HfSTe [R-3m], at 4 GPa by r²SCAN+rVV10 => lattice constant a 3.717 Å, lattice constant c 36.54 Å, density 7.705 g/cm³, mean distance to the nearest neighbour 2.626 Å, shortest distance from Hf to its first shell of neighbours 2.510 Å, longest distance from Hf to its first shell of neighbours 2.510 Å
Ba3Ni2O6 [I4/mmm], Co substituting for Ni, 1 in 8 by DFT (r2SCAN) => lattice constant a 3.912 Å, lattice constant c 21.57 Å, mean distance from the doped site to its 5 nearest neighbours 1.893 Å, change in volume per atom 0.559 %
Rb3Bi, (110)-oriented film, ≈10-Å-thick layer by DFT-PBEsol => lattice constant a 6.302 Å, lattice constant b 8.912 Å, mean distance to the nearest neighbour 3.696 Å, height between the outermost atoms 7.188 Å
PuMn2 [Fd-3m] by DFT-PBEsol => lattice constant a 6.760 Å, density 15.22 g/cm³, mean distance to the nearest neighbour 2.527 Å; vs experiment: PuMn2 (Cu2Mg type, Fd-3m): density = 11.95 g/cm³ (X-ray)
PtPdSi [Pnma] by DFT (r2SCAN) => lattice constant a 6.432 Å, lattice constant b 3.759 Å, lattice constant c 7.220 Å, density 12.54 g/cm³, mean distance to the nearest neighbour 2.381 Å, shortest distance from Pt to another atom 2.340 Å
Ta4MoSSe9 [R3m], (0001) biaxial strain, ε = +1.2% by r²SCAN+rVV10 => lattice constant a 3.454 Å, lattice constant c 95.89 Å, density 7.859 g/cm³, mean distance to the nearest neighbour 2.574 Å, shortest distance from S to its first shell of neighbours 2.485 Å, longest distance from S to its first shell of neighbours 2.485 Å
SrCa2WN4 [Pmn21], barium atom occupying a strontium lattice site, on 1 of 4 sublattice sites by DFT (r2SCAN) => lattice constant a 7.814 Å, lattice constant b 6.433 Å, lattice constant c 5.653 Å, mean distance from the doped site to its 5 nearest neighbours 2.780 Å, change in volume per atom 1.403 %
Cs2PbCl2At2 [I4/mmm], -1% [110] uniaxial strain by DFT (r2SCAN) => lattice constant a 5.717 Å, lattice constant c 19.49 Å, density 5.025 g/cm³, mean distance to the nearest neighbour 3.244 Å, shortest distance from At to its first shell of neighbours 3.293 Å, longest distance from At to its first shell of neighbours 3.293 Å
CoNi8 [I4/mmm] by DFT-PBEsol => lattice constant a 7.349 Å, lattice constant c 3.462 Å, density 9.389 g/cm³, mean distance to the nearest neighbour 2.436 Å
Ba4PtP [P2/m] by DFT (r2SCAN) => lattice constant a 7.867 Å, lattice constant b 4.622 Å, lattice constant c 8.021 Å, density 4.415 g/cm³, mean distance to the nearest neighbour 3.131 Å, β of the conventional cell 90.70 °
Ni3S4 [Fd-3m] by r²SCAN+rVV10 => lattice constant a 9.380 Å; vs experiment: a = 9.46 Å (cubic)
CH2Br2 [C2/c] by r²SCAN+D3(BJ) => lattice constant a 12.07 Å, lattice constant b 4.395 Å, lattice constant c 14.59 Å, density 3.179 g/cm³, mean distance to the nearest neighbour 1.425 Å, β of the conventional cell 110.2 °
HfS3 [P21/m] by r²SCAN+D3(BJ) => lattice constant a 5.098 Å, lattice constant b 3.594 Å, lattice constant c 8.975 Å; vs experiment: a = 5.114, b = 3.608, c = 8.974 Å (monoclinic ZrSe3-type, powder XRD, on the paper's own axes)
Y4Se5S [P-1] by DFT-PBEsol => lattice constant a 6.883 Å, lattice constant b 6.888 Å, lattice constant c 6.918 Å, density 4.796 g/cm³, mean distance to the nearest neighbour 2.772 Å
PdPt3Te4 [C2/m] by DFT-PBEsol => lattice constant a 13.29 Å, lattice constant b 4.208 Å, lattice constant c 7.280 Å, density 11.71 g/cm³, mean distance to the nearest neighbour 2.781 Å, β of the conventional cell 123.2 °
Ba4As [R-3m], strontium atom occupying a barium lattice site (12-fold site), on 1 of 28 sublattice sites by DFT (r2SCAN) => lattice constant a 9.282 Å, lattice constant c 11.35 Å, mean distance from the doped site to its 12 nearest neighbours 4.599 Å, change in volume per atom -0.215 %